According to PBEsol, MnB4 [Immm] (+0.5% biaxial strain parallel to (001)) has a largest Mn–ligand distance in the first coordination shell of 2.185 Å and a strain along the (001) plane normal of -0.079 %.
At the r2SCAN+rVV10 level, K2TbErSe4 [P2/m] shows an electron effective mass me* along the b direction of 0.46 m_0, an effective mass of electrons at an angle of 3° to the crystallographic a axis of 0.48 m_0 and an effective electron mass at 3° to the ab-plane normal of 0.73 m_0.
At the r2SCAN level, La2AgIrO6 [R-3] shows an average spin moment per Ir atom including induced moments of 2 Bohr magnetons.
At the r2SCAN+rVV10 level, Fm-3m LiI(100) grown on F-43m AlSb(110) shows an ideal work of separation (W_sep) of 0.321 J m-2, a shortest distance across the interface of 2.73 Å and an interface dipole potential step ΔV of -1.51 eV.
According to HSE06, Ba4GaON3 [Pbca] has a calculated VBM–CBM gap of 2.20 eV.
At the r2SCAN+rVV10 level, Ra2NCl [R-3m] shows an electric field gradient Vzz at Ra of -2.76 ×10²¹ V/m², a ηQ(Ra) of 0.00, an electric field gradient Vzz at N of 0.58 ×10²¹ V/m², a ηQ(N) of 0.00, a magnitude of CQ(N) of 0.286 MHz and a N NQR frequency ν_NQR (highest line) of 0.214 MHz.
At the r2SCAN level, a (100) film of Rh3Sn4 (about 12 Å thick, with Ni for the outermost Rh) shows an electronic density of states near the Fermi level (within about 0.2 eV) of 0.525 states/eV per atom.
As measured, AlCl3 (C2/m) has a refractive index of 1.56 (at 589 nm). At the HSE06 level, AlCl3 [C2/m] shows an electronic part of the relative permittivity (εel) of 2.97, an index of refraction of 1.72, a birefringence δ of 0.099, a below-gap reflectance of 0.071 and an optical polarizability of 8.35 Å³ per formula unit.
At the r2SCAN level, Pt2PdAl [Fmmm] shows an a-axis lattice constant of 7.661 Å, a unit-cell edge length b of 7.689 Å and a c of 7.965 Å.
According to HSE06, Fe2VS4 [P-1] has a calculated smallest direct gap of 0.83 eV.
Experiment gives NiAl (Pm-3m) a shear modulus of 71.5 GPa (polycrystal, 295 K). Experiment gives NiAl (CsCl type (B2), Pm-3m) a Poisson's ratio of 0.31. Experiment gives NiAl (Pm-3m) a Young's modulus of 190 GPa, a density of 5.86 g/cm³ and a bulk modulus of 158 GPa. According to r2SCAN, NiAl [C2/m] has an elastic shear modulus of 81.6 GPa, an elastic modulus (E) of 211 GPa, a Poisson coefficient of 0.29, a crystallographic density Dx of 5.96 g cm⁻³, a bulk modulus of 168 GPa and an elastic anisotropy (universal index) of 1.9.
At the HSE06 + spin-orbit coupling level, luzonite Cu3AsS4 shows an intrinsic σ/τ at 600 K of 0.0076 ×10¹⁸ per Ω m s and an intrinsic σ/τ at 900 K of 0.15 ×10¹⁸ per Ω m s.
At the r2SCAN+rVV10 with HSE06 band edges level, a Pr dopant on a Sm site in Sm3Au3Bi4 [I-43d] (growth conditions most conducive to defect formation) shows a defect formation enthalpy with the Fermi energy at midgap of 0.00 eV.
At the r2SCAN+SOC level, TaPt2Cu [I4/mmm] shows a cell volume per atom of 14.7 Å³ per atom.
According to HSE06, an Al dopant on a Si site in a-HfSiO4 (⟨…⟩ over sites) (remark: this method failed its lab check; a learned potential made the glass) has an E(0/-) - E_VBM of 1.18 eV and an E_CBM - E(0/-) of 4.76 eV.
According to HSE06, Sr2CeTaO6 [P21/c] has a calculated smallest direct gap of 2.77 eV.
According to r2SCAN, Li2O2 [C2/m] has a frequency of the highest polar LO mode of 707 cm-1.
At the r2SCAN level, HfZrO4 [P-4m2] (+3% shear strain between [001] and [110]) (remark: without LO-TO splitting) shows a top zone-centre optical mode of 668 cm-1.
At the HSE06 + spin-orbit coupling level, α-SnS [Pnma] shows an intrinsic Seebeck coefficient at 600 K of -68 μV K⁻¹ and an intrinsic Seebeck coefficient at 900 K of -57 μV K⁻¹.
At the r2SCAN + spin-orbit coupling level, conduction electrons in BiAlBr6 [P-1] shows a peak τ-scaled power factor σS²/τ at 300 K of 6.6 ×10¹⁰ W/(m K² s), a peak τ-scaled power factor σS²/τ at 600 K of 7.6 ×10¹⁰ W/(m K² s) and a peak τ-scaled power factor σS²/τ at 900 K of 6.4 ×10¹⁰ W/(m K² s).
According to r2SCAN, Sr2Pt3Ge5 [Ibam] has an electric field gradient Vzz at Sr of -1.86 ×10²¹ V/m², a ηQ(Sr) of 0.71, a magnitude of CQ(Sr) of 13.7 MHz and a Sr NQR frequency ν_NQR (highest line) of 2.19 MHz.
According to PBEsol+DMFT at 600 K with a fixed double counting, paramagnetic, NiPt5In2 [I4/mmm] (double counting: fixed, kelvin: 600) has a paramagnetic DMFT band gap of 0.0 eV, a mass renormalisation factor within DMFT of 1.80, a Sommerfeld constant per formula unit calculated within DMFT of 29.9 mJ/(mol K²), a largest persistent on-site moment along one axis in the paramagnetic DMFT solution of 0.60 Bohr magnetons and a maximum DMFT instantaneous local moment √⟨m_z²⟩ of 1.04 Bohr magnetons.
At the r2SCAN level, Lu6Mn23(3 1 1) surface [Fm-3m] shows a surface formation energy of 1.82 J m-2.
At the r2SCAN level, BaNdZn3GaO7 [P63mc] shows a B/G ratio of 3.33, a longitudinal sound velocity vL of 5.44 km s⁻¹, a shear wave velocity of 2.52 km s⁻¹, an average sound velocity of 2.84 km s⁻¹, a Debye temp. of 347 K and a minimum lattice thermal conductivity κ_min of 0.98 W/m-K.